DFT (r2SCAN) predicts that bcc Na (biaxially strained by -2.25% in the (111) plane, cell otherwise fixed) has a resistivity times mean free path, ρλ (in the basal plane) of 13.87 10⁻¹⁶ Ω m², a resistivity times mean free path, ρλ (along c) of 13.88 10⁻¹⁶ Ω m², an energy relative to the unstrained cell of 2.083 meV/atom and a mean in-plane stress, positive in tension of -0.438 GPa.
DFT (r2SCAN) predicts that CrNb2Ti8Sb5 in I422 has an elastic constant (C11) of 239 GPa, an elastic constant (C12) of 91.6 GPa, an elastic constant (C13) of 63.1 GPa, an elastic constant (C33) of 204 GPa, an elastic constant (C44) of 46.4 GPa and an elastic constant (C66) of 80.0 GPa.
DFT (r2SCAN) gives Au4YLa in P4/mmm a resistivity times mean free path along worst axis of 16.0 ×10⁻¹⁶ Ω m².
r2SCAN+rVV10 predicts that C12H9BrO in Cc has a mean Bader charge (C) of 0.05 e, a mean Bader charge (H) of 0.07 e, a mean Bader charge (O) of -1.20 e and a mean Bader charge (Br) of -0.10 e.
r2SCAN+U gives IrCu3Cs2F12 in R-3m a site moments (Ir) of 0.51 μB.
r2SCAN+rVV10 predicts that WNaKS4 in P2_1/m has an energy above hull of 0.0 meV/atom, a cohesive energy of 4.31 eV/atom, a density of 3.37 g/cm³ and a formation energy with spin-orbit coupling of -1.046 eV/atom.
DFT (r2SCAN) predicts that Ga3Pt4Ca2As in P-4m2 has a permittivity at 633 nm (ε1) of -13 and a permittivity at 633 nm (ε2) of 18.
MS0 gives Al4Ni2ScLu in Amm2 ((1+1) SL) (remark: doubtful: it includes the strain energy of another functional's geometry) a formation energy of -0.67 eV per atom.
r2SCAN+U predicts that VGa2ZnO6 in C2/c has a magnetisation of 0.10 T.
DFT (r2SCAN) predicts that Au3Sc4Ge in R-3m has an elastic constant (C11) of 162 GPa, an elastic constant (C12) of 92.2 GPa, an elastic constant (C13) of 77.9 GPa and an elastic constant (C33) of 129 GPa.
r2SCAN+rVV10 gives CoNiTe2 in Ibam a mean Bader basin volume (Ni) of 13.0 Å³, a mean Bader basin volume (Co) of 12.8 Å³ and a mean Bader basin volume (Te) of 30.1 Å³.
DFT (r2SCAN) predicts that SnIrYb in P-62m has a bulk modulus of 117 GPa.
DFT (r2SCAN) gives CuCo3Sb12 in R-3 a density of 7.37 g/cm³, an energy above competing phases of 45 meV/atom, a cohesive energy of 3.08 eV/atom and a states at Fermi level of 0.28 per eV per atom.
r2SCAN+rVV10 gives AgYSrTe3 in Pnma a vibrational free energy (50 K) of 17 meV/atom, a vibrational free energy (100 K) of 10 meV/atom, a vibrational free energy (200 K) of -20 meV/atom, a vibrational free energy (298 K) of -61 meV/atom, a vibrational free energy (600 K) of -233 meV/atom and a vibrational free energy (1000 K) of -521 meV/atom.
Experimentally, MgSe (phase not stated) has a cohesive energy of 662 kJ/mol (heats of formation). Experimentally, MgSe (rock salt, Fm-3m) has a density of 4.2 g/cm³. r2SCAN+rVV10 predicts that wurtzite MgSe has a density of 3.29 g/cm³ and a cohesive energy of 3.71 eV/atom.
r2SCAN+rVV10 predicts that SnBiSr2Se5 in Cmc2_1 has a states at Fermi level with spin-orbit coupling of 0.18 per eV per atom.
r2SCAN+rVV10 gives orthorhombic Ta3S2(010) deposited on fluorite-type NiSi2(110) a work of separation of 0.47 J/m², a shortest distance across of 2.24 Å and a contact potential of 0.22 eV.
r2SCAN+rVV10 predicts that Bi2Sc3Te in C2/m has a volume of 26.3 Å³ per atom.
r2SCAN+rVV10 predicts that SnHgAg2Te4 in I-42m has a states at the Fermi level of 0.009 per eV per atom.
Measurements on unstrained Se (trigonal, P3121) find a highest zone-centre phonon of 233 cm⁻¹ (vibrational spectroscopy). r2SCAN+D3(BJ) gives trigonal Se in P3_121 (-3% equibiaxial strain in (10-10)) (remark: without LO-TO splitting) a highest zone-center phonon frequency of 241 cm⁻¹.
r2SCAN+rVV10 gives KTlAl2Br8 in R-3 a distance to the next valence band of 0.00 eV.
r2SCAN+rVV10 predicts that a (100) slab of C12H10Dy2O16 in P-1 (H-terminated, with H, HO (out of DyCHO3), O (out of HO), H (out of HO), O, DyCO2 (out of DyCHO3), H and 2 C beneath, from the bulk band edges) (remark: 4f levels left out) has a surface ionization energy of 5.82 eV.
DFT (r2SCAN) gives Rb(H2SeO3)(HSeO3) in P212121 an electron density of states mass of 9.0 m_e, an effective density of conduction states at 300 K of 6.8e+20 per cm³, a distance to the next conduction band of 0.00 eV, a hole mass of 6.8 m_e, a hole density of states mass of 7.8 m_e and an effective density of valence states at 300 K of 5.4e+20 per cm³.
DFT (r2SCAN) predicts that Si in Cm has an elastic constant (C11) of 165 GPa, an elastic constant (C12) of 51.8 GPa, an elastic constant (C13) of 53.1 GPa, an elastic constant (C22) of 175 GPa, an elastic constant (C23) of 36.6 GPa and an elastic constant (C33) of 161 GPa.
PBEsol+SOC predicts that Fe substituting for In (site 1 of 7) in In7P2As3Sb2 in Cm (1 in 21) (remark: doubtful: the moment doesn't fit the electron count, so bands are partly filled on this k-mesh) has a net spin moment of the cell of 3.307 μB, a largest spin moment on one atom of 2.807 μB and a largest orbital moment on one atom, in size of 0.129 μB.
DFT (r2SCAN) predicts that ZnAuBaGe2 in I-4m2 has an elastic constant (C11) of 109 GPa, an elastic constant (C13) of 49.7 GPa, an elastic constant (C33) of 103 GPa and an elastic constant (C66) of 28.5 GPa.
hybrid DFT (HSE06) predicts that MnCsGe2Br8 in P-1 has a theoretical band gap of 0.99 eV.
DFT (r2SCAN) predicts that Pb2SrCs2Se2S2 in C2/m has a static dielectric constant of 10.9.
DFT (r2SCAN) predicts that BiSiTe3 in P-31m has a Frohlich mass (hole) of 0.92 m_e and a Frohlich mass (electron) of 0.25 m_e.
hybrid DFT (HSE06) gives C5H6ClN3O in P21/c a theoretical band gap of 4.43 eV.
DFT (r2SCAN) predicts that SnGa2La2 in Cmcm has a states at the Fermi level per eV per atom of its element (La 5d) of 0.56, a states at the Fermi level per eV per atom of its element (La 4f) of 0.047, a states at the Fermi level per eV per atom of its element (Ga 4s) of 0.010, a states at the Fermi level per eV per atom of its element (Ga 4p) of 0.19, a states at the Fermi level per eV per atom of its element (Sn 5s) of 0.005 and a states at the Fermi level per eV per atom of its element (Sn 5p) of 0.097.
DFT (r2SCAN) predicts that Ir5Ni2Y2 in R-3m has a bulk modulus of 221 GPa.